Calculated properties

compound & space group & case & functional & remark & result & lab value \\
\hline
EuAgTeF & P4/nmm, no. 129 & under uniaxial strain of -1.5% in the [110] direction & HSE & - & highest spin magnetic moment among all atomic sites 6.721 μB & - \\
SrNi$_2$F$_6$ & P$\bar{3}$1m, no. 162 & (11$\bar{2}$0)-oriented surface, 7.8-Å-thick slab & r²SCAN & - & highest spin magnetic moment among all atomic sites 1.752 μB & - \\
Li$_{11}$PbNb$_4$O$_{16}$ & P2, no. 3 & - & GGA-PBEsol & - & highest spin magnetic moment among all atomic sites 0.423 μB & - \\
Mg$_5$VO$_6$ & C2/m, no. 12 & (010)-oriented surface, 4.5-Å-thick slab & GGA-PBEsol & - & highest spin magnetic moment among all atomic sites 1.429 μB & - \\
LuCr$_2$AlO$_6$ & R3, no. 146 & - & WC & - & highest spin magnetic moment among all atomic sites 2.739 μB & - \\
CmCl$_3$ & P6$_3$/m, no. 176 & (0001)-oriented surface, 6.2-Å-thick slab & HSE & - & highest spin magnetic moment among all atomic sites 6.781 μB & - \\
V6WO12 & R-3 & (11-20) surface, 8.9 Å film & r²SCAN & - & highest spin magnetic moment among all atomic sites 1.713 μB & - \\
CePdAl$_3$ & I4mm, no. 107 & neutral Ce interstitial (Ce$_{\mathrm{i}}$), 25-site supercell & GGA-PBEsol & - & highest spin magnetic moment among all atomic sites 0.443 μB & - \\
MnTe & Cmc2$_1$, no. 36 & - & PBE0-1/3 & - & highest spin magnetic moment among all atomic sites 4.673 μB & MnTe (NiAs type, P63/mmc): ordered moment 5 μB (for Mn) \\
BiI3-type FeCl$_3$ & - & - & LDA & not the ground state; doubtful: the smearing may have much effect on the result & highest spin magnetic moment among all atomic sites 3.714 μB & ordered moment 4.3 μB (for Fe, 4.2 K, neutron diffraction) \\
Ca$_2$MnI$_6$ & P$\bar{3}$1m, no. 162 & - & HISS & - & highest spin magnetic moment among all atomic sites 4.755 μB & - \\
trirutile Ta$_2$VO$_6$ & - & (100) in-plane biaxial strain of -1% & HSE & not the ground state & highest spin magnetic moment among all atomic sites 2.524 μB & - \\
CaMnF$_6$ & P312, no. 149 & - & HSE & - & highest spin magnetic moment among all atomic sites 2.873 μB; energy per atom referenced to the R$\bar{3}$ structure 16.44 meV atom⁻¹ & - \\